1. La3NbO7 (C2221): r²SCAN conduction-band density-of-states effective mass 3.7 mₑ, conduction-band effective DOS at 300 K 1.8e+20 per cm³, CB1–CB2 separation 0.01 eV, effective mass of a hole (m*_h) 2.4 mₑ, m_h* (DOS) 4.0 mₑ, 300 K effective density of valence-band states N_V 2e+20 per cm³
2. Fe2TiAl (Fm-3m), double counting: fixed, bands: pbesol, kelvin: 600: PBEsol+DMFT at 600 K with a fixed double counting spectral weight on magnetic ions normalised to the total at the poorer edge of the DMFT energy gap, assigned 0 if there is no gap or a broad band sets it 0.00 %
3. O12Se2TlV3 (P63): r2SCAN+rVV10 avg. on-site spring constant k of Tl 17 N/m, avg. on-site spring constant k of V 585 N/m, avg. on-site spring constant k of Se 514 N/m, avg. on-site spring constant k of O 250 N/m
4. Fr2Mn3S4 (Ibam): r2SCAN + SOC MAE per unit volume 0.22 MJ/m³, anisotropy energy E_ani 0.11 meV per magnetic atom
5. AgAsIn2S2 (I-4m2), holes: r2SCAN + SOC (remark: The undoped crystal's own electrons and holes change the coefficient by 10 μV/K or more up to 10¹⁹ per cm³ at 600 K and up to 10²⁰ at 900 K, and the second set's often at heavier doping and lower temperature too. Those values, of which some even have their sign reversed, hang on the gap, and on giving electrons and holes the same relaxation time. r2SCAN usually makes a gap too narrow. HSE06 gives these bands a gap of 0.77 eV) Seebeck coefficient (1e+18 cm⁻³ doping, 300 K) 529 μV K⁻¹, Seebeck coefficient (1e+19 cm⁻³ doping, 300 K) 339 μV K⁻¹, Seebeck coefficient (1e+20 cm⁻³ doping, 300 K) 160 μV K⁻¹, Seebeck coefficient (1e+21 cm⁻³ doping, 300 K) 55 μV K⁻¹
6. beta-N4Si3 (P63/m), O_N center: HSE (remark: the host may rearrange around O_N(-1)) metastable E(-1/0) - E_VBM 3.75 eV, metastable E_CBM - E(-1/0) 2.02 eV
7. AsCaNaO4 (Pnma): r²SCAN E(VB) − E(VB−1) 0.00 eV
8. corundum-type V2O3 (R-3c), (11-20) surface, 4.8 Å film: HISS (remark: doubtful) conduction band minimum below the vacuum level 3.9 eV
9. Ni2O4Si (Fd-3m): r²SCAN magnetic moment per atom 0.6 μ_B/atom
10. PdCoO2(0001) (R-3m)/ZrS3(001) (P21/m) junction: r2SCAN+rVV10 minimum interfacial distance 2.25 Å, interface dipole -0.62 eV
11. Ta7W (R-3m): r²SCAN average interband ε₂ between 800 and 2500 nm 12
12. Mn4TaW (F-43m): r²SCAN Ta-5d N(E_F) per eV per Ta atom 0.77, W-5d N(E_F) per eV per W atom 0.82, Mn-3d N(E_F) per eV per Mn atom 0.86
13. Au5CaMg (I-4m2): r²SCAN Δ_SC 0.018 meV, London penetration length 45 nm, coherence length 6600 nm, electronic specific heat coefficient γ including electron-phonon enhancement 7.4 mJ/(K² mol of formula units), Fermi-level density of states g(E_F) summed over spin 0.32 per eV per atom, plasma frequency 5.2 eV
14. F2Nd2OSe (P63/m): r²SCAN optical dielectric constant 4.44, vibrational part of the static dielectric constant 8.78, refractive index n 2.11, birefringence 0.174, electronic zero-frequency reflectivity R(0) 0.127, electronic polarizability α_e 13.7 Å³ per formula unit
15. ScZr2 (Cmcm): r²SCAN λ 0.43, relative contribution of the three lowest phonon branches to λ 19 %, superconducting transition temperature 0.48 K, anisotropic superconducting transition temperature 0.51 K, McMillan T_c 0.54 K, Allen-Dynes superconducting critical temperature 0.55 K
16. O4SeSr (Cmce): r²SCAN energy above the convex hull 21 meV atom⁻¹, cohesive energy per atom 4.45 eV/atom, density ρ 4.09 g/cm³ [measured: O4SeSr (P21/c): density 4.25 g/cm³]
17. BaMgMnTe3 (Cmcm): HSE optical dielectric constant 6.95, refractive index n 2.64, birefringence 0.125, electronic zero-frequency reflectivity R(0) 0.202, electronic polarizability α_e 29.4 Å³ per formula unit
18. BeF3K (P212121): r²SCAN enthalpy of formation -3.4 eV/atom
19. AlNi3YZn (P2/m): r²SCAN average distance from the Y site to its 18 nearest neighbors 3.103 Å
20. Lu2I5Cl (F222): r²SCAN computed energy band gap 3.3 eV
21. Ba2BiO6Y (C2/m): HSE computed energy band gap 3.7 eV
22. HfTa2Nb5N8 (P1), neutral N vacancy (site 7 of 8), 32-atom cell: GGA-PBEsol (remark: doubtful: it relaxed to a cell whose proportions differ from the given one's by over 8%) electronic density of states near the Fermi level (within about 0.4 eV) 0.373 states/eV per atom
23. CaF9Pb2Rb3 (P-3m1): r2SCAN shifted to the HSE06 gap + SOC direct absorption onset at α = 1 μm⁻¹ 4.44 eV, computed onset–gap separation (E_onset − E_gap) 0.00 eV, direct absorption onset at α = 10 μm⁻¹ 4.70 eV, α_dir(589 nm) 0.00 per μm, ideal solar cell efficiency η (thickness L = 0.5 μm, direct absorption) 0.0 %
24. C15 Laves phase BaPd2 (Fd-3m), holes: r2SCAN + SOC (remark: The undoped crystal's own electrons and holes change the coefficient by 10 μV/K or more up to 10²⁰ per cm³ at 300 K, up to 10²⁰ at 600 K and up to 10²¹ at 900 K, and the second set's often at heavier doping and lower temperature too. Those values, of which some even have their sign reversed, hang on the overlap, and on giving electrons and holes the same relaxation time. HSE06 gives these bands no gap) Seebeck coefficient (1e+18 cm⁻³ doping, 300 K) -28 μV K⁻¹, Seebeck coefficient (1e+19 cm⁻³ doping, 300 K) -28 μV K⁻¹, Seebeck coefficient (1e+20 cm⁻³ doping, 300 K) -26 μV K⁻¹, Seebeck coefficient (1e+21 cm⁻³ doping, 300 K) 7 μV K⁻¹
25. Bi3Sr2 (Pnna): r2SCAN+rVV10 Fermi-level density of states 0.26 per eV per atom
26. CsKPtS2 (Imm2): r2SCAN+rVV10 shortest Pt–S distance 2.38 Å, shortest K–S distance 3.35 Å, shortest Cs–S distance 3.37 Å
27. BaMgSi (Pnma): r²SCAN cell volume per atom 28 A^3/atom [measured: BaMgSi (P4/nmm): volume 27.88 Å³/atom (diffraction)]
28. Ca8Ga2Zn (C2/m): r²SCAN Ca-3d N(E_F) per eV per Ca atom 0.29, Zn-3d N(E_F) per eV per Zn atom 0.005, Ga-4s N(E_F) per eV per Ga atom 0.004, Ga-4p N(E_F) per eV per Ga atom 0.24
29. In2SeS (R3m): HSE computed energy band gap 1.5 eV
30. SrSc2O4 (Fd-3m): r²SCAN max. phonon frequency 646 1/cm, highest long-wavelength LO phonon frequency ω_LO 646 1/cm, DOS-weighted average phonon frequency ω_av 329 1/cm, Debye characteristic temperature from the first moment of the phonon spectrum 631 K, largest phonon DOS gap 22 1/cm, vibrational energy at 0 K 61.2 meV atom⁻¹
31. CoGaRh2Sc4 (R-3m): r²SCAN average Bader charge of Sc 1.52 e, average Bader charge of Co -1.12 e, average Bader charge of Rh -1.93 e, average Bader charge of Ga -1.10 e
32. P63/mmc NbSe2(0001) on F-43m DyNiSb(110): r2SCAN+rVV10 minimum interfacial distance 2.39 Å, interface dipole 2.12 eV